DFT results

At the r2SCAN+U level, NiRuF6 (R-3) shows an elastic tensor component C15 of 0.6 GPa.
According to r2SCAN, Ba2HfNbC2ON (Pmma) has a magnetization M of 0.00 μB per atom.
At the r2SCAN level, NiPt5Al2 (Pbam) shows a Ni-site V_zz of -2.60 ×10²¹ V/m², an electric field gradient asymmetry η at the nickel nucleus of 0.64, a magnitude of e²qQ/h at the Ni site of 10.2 MHz, a max. NQR freq. (Ni) of 5.44 MHz, an Al-site V_zz of 0.67 ×10²¹ V/m² and an electric field gradient asymmetry η at the aluminum nucleus of 0.52.
At the PET-OMat-S+D3(BJ) (machine-learned potential) level, Cs2LuScTe4 (R-3m) (1 + 1 superlattice) shows an average volume per atom of 36.0 Å3/atom.
At the HSE06+D3(BJ) level, C14H16Cu2N8S4 (P-1) (at 2 GPa) (remark: doubtful: the cell isn't fully relaxed) shows a maximum local spin moment of 0.592 μ_B.
At the r2SCAN level, Ca3YAl8 (R3m) shows an elastic tensor component C11 of 134 GPa, an elastic tensor component C12 of 32.4 GPa, an elastic tensor component C13 of 33.3 GPa, an elastic tensor component C33 of 133 GPa, an elastic tensor component C44 of 51.7 GPa and an elastic tensor component C14 of 2.0 GPa.
According to r2SCAN, TaNbSi (Fmmm) has a density of states at the Fermi level of 0.52 per eV per atom.
According to r2SCAN+rVV10 with HSE06 band edges, a Cd-on-S antisite defect (Cd_S) in CdS (P63mc) (site 2b at 1/3 2/3 0.29, in the growth that favours it most) (remark: further charges may be stable) has a defect formation energy E^f for a mid-gap Fermi level of 1.33 eV.
According to PBEsol, Ba2ZnCuAl6 (R-3m) has a density of states N(E) averaged over approximately E_F ± 0.2 eV of 0.521 states/eV per atom.
According to GW (G₀W₀@r2SCAN), In2GaAl4P7 (Imm2) has a calculated largest gap near E_F of 2.042 eV and a calculated energy gap between occupied and unoccupied states of 2.042 eV.
According to PET-OMat-S (machine-learned potential), HfPtNiZn (F-43m) (-1% biaxial strain in the (111) plane) has a frequency of the lowest Γ-point optical mode (negative values denote imaginary frequencies) of 92.81 1/cm.
At the r2SCAN level, ScCoNi2Ga4 (R-3m) shows a bandwidth of hyperbolic dispersion of 0.00 eV and an interband ε_2 averaged over 800–2500 nm of 35.
At the r2SCAN+rVV10 level, C12H8Cl3NO2S (P-1) shows an elastic tensor component C45 of 0.5 GPa, an elastic tensor component C46 of -0.3 GPa and an elastic tensor component C56 of -0.8 GPa.
According to r2SCAN, Zr8C5 (P4332) has a modulus of rigidity of 97.6 GPa, a Young's modulus of 241 GPa, a lateral contraction ratio ν of 0.23, a theoretical density of 6.24 g/cm³, a bulk modulus (K) of 152 GPa and a universal anisotropy index A^U of 0.19.
At the r2SCAN level, BaAu2Ge2 (P4/nmm) shows an elastic tensor component C11 of 115 GPa, an elastic tensor component C12 of 44.3 GPa, an elastic tensor component C13 of 60.4 GPa, an elastic tensor component C33 of 110 GPa, an elastic tensor component C44 of 37.4 GPa and an elastic tensor component C66 of 25.4 GPa.
At the r2SCAN shifted to the HSE06 gap level, RbSrF3 (P4/mbm) shows a n_∞ of 1.42, an ion-clamped dielectric constant of 2.02, a refractive index at 589 nm of 1.43, a long-wavelength refractive-index anisotropy of 0.003, a birefringence at 589 nm of 0.003 and an Abbe no. of 97.
According to r2SCAN, SrNi6As2 (P4/mmm) has a CIE 1976 lightness of 80, a CIELAB a* of 1, a b* value of 10 and a C* of 10.
According to PBEsol, RbKCsRhH6 (P3m1) has an effective mass of electrons of 0.61 mₑ.
According to PET-MAD-S 1.6+D3(BJ) (machine-learned potential), C2H6O6 (P21/c) (remark: without LO-TO splitting) has an ω_max(Γ) of 3158 1/cm. Experimentally, it has a highest zone-centre phonon of 3498 cm⁻¹ (295 K, polarized infrared reflectance).
At the r2SCAN+rVV10 level, V2O5 (P4/n) shows an enthalpy of formation of -2.47 eV/atom. In experiments on V2O5 (Pmmn), the formation enthalpy is -1551.3 kJ/mol (298 K).
At the r2SCAN shifted to the HSE06 gap level, AgC3O4N (Pbca) shows a calculated absorption onset relative to the band gap of 0.12 eV, a photon energy hν at the 10 per micron onset of direct absorption of 3.07 eV, a direct absorption coefficient at 589 nm of 0.00 per μm and an ideal solar cell efficiency for a 0.5 μm thick absorber with direct absorption only of 10.8 %.
At the r2SCAN level, Y3CBi (Pm-3m) shows a CIE 1976 lightness of 62, a CIELAB a* of 8, a b* value of -2 and a C* of 9.
According to r2SCAN+rVV10 with HSE06 band edges, the Y vacancy (V_Y) in Ba2YAlSe5 (P-1) has a zero-phonon line energy E_ZPL for capture of an electron by the defect with charge +1 of 1.43 eV, a structural relaxation energy after a defect of charge +1 captures an electron of 1.03 eV, an average phonon energy ⟨ħω⟩ for electron trapping at a defect of charge +1 of 17 meV, a lower-bound Huang-Rhys factor for capture of an electron by the defect with charge +1 of 61.4 and a classical barrier for nonradiative electron capture in the +1 charge state of 0.04 eV.
At the r2SCAN with HSE06 band edges level, a native O interstitial (O_i) in thortveitite-type In2Si2O7 (in the growth that favours it most) shows a defect formation energy E^f for a mid-gap Fermi level of 3.25 eV.